Values from experiment

Experiments find that K2EuGeSe5 (P21/c, 36 atoms per cell, 167 K, diffraction) has a conventional cell volume of 1052 Å³.

Experiments find that YFe2 (MgCu2 type, Fd-3m, 24 atoms per cell, X-ray diffraction) has a conventional cell volume of 397.1 Å³.

Experiments find that HoIn5Co (P4/mmm, 7 atoms per cell, diffraction) has a conventional cell volume of 153.2 Å³.

Experiment gives SrVO3 (Pm-3m, 5 atoms per cell, diffraction) a conventional cell volume of 56.66 Å³.

Experiments find that Ca5Ge6Pd6 (Im-3m, 34 atoms per cell, 293 K, diffraction) has a conventional cell volume of 676 Å³.

Experiment gives Cs2AgF4 (K2NiF4 type, I4/mmm, 14 atoms per cell) a conventional cell volume of 297.8 Å³.

Experiment gives Pd2As (β, Fe2P type (C22), P-62m, Z = 3, X-ray powder diffraction) a conventional cell volume of 137.2 Å³.

Experiments find that ZrN (Fm-3m, 8 atoms per cell, diffraction) has a conventional cell volume of 95.95 Å³.

Experiments find that Po (R-3m, R-3m, 3 atoms per cell, above 348 K, hexagonal axes) has a conventional cell volume of 110.6 Å³.

Experiment gives Si2N2O (Cmc21, Z = 4) a conventional cell volume of 234 Å³.

Experiment gives GdH7C2SO8 (P-1, 38 atoms per cell, 293 K, diffraction) a conventional cell volume of 356.9 Å³.

Experiment gives CdSe (β (cubic), F-43m, 8 atoms per cell) a conventional cell volume of 221.4 Å³.

Experiment gives TaSe2 (1T, P-3m1, 3 atoms per cell) a conventional cell volume of 65.67 Å³.

Experiments find that In2Au (Fm-3m, Z = 4, diffraction) has a conventional cell volume of 274.9 Å³.

Experiments find that Ba6Ru2Na2Mn2O17 (12H, P63/mmc, 58 atoms per cell) has a conventional cell volume of 869.9 Å³.

Experiment gives TiO (NaCl type, Fm-3m, 8 atoms per cell, defective or distorted structure) a conventional cell volume of 72.86 Å³.

Experiments find that TiSe (Pnma, Z = 4, X-ray diffraction) has a conventional cell volume of 140.5 Å³.

Experiments find that AgI (zincblende, F-43m, Z = 4, form listed as stable above 146 C) has a conventional cell volume of 273.7 Å³.

Experiment gives RbAuI3 (C2/m, 20 atoms per cell, 295 K, diffraction) a conventional cell volume of 816.9 Å³.

Experiments find that Ag3AsSe3 (Pnma, 84 atoms per cell, diffraction) has a conventional cell volume of 1907 Å³.

Experiment gives Cd(SbO3)2 (P-31m, 9 atoms per cell, powder XRD) a conventional cell volume of 114 Å³.

Experiment gives LaPtSi (I41md, Z = 4, powder XRD) a conventional cell volume of 261.7 Å³.

Experiment gives SrCu2Ga (R-3m, hexagonal axes, Z = 3, diffraction) a conventional cell volume of 251.6 Å³.

Experiments find that K2PtCl6 (K2PtCl6 type, Fm-3m, Z = 4) has a conventional cell volume of 921.2 Å³.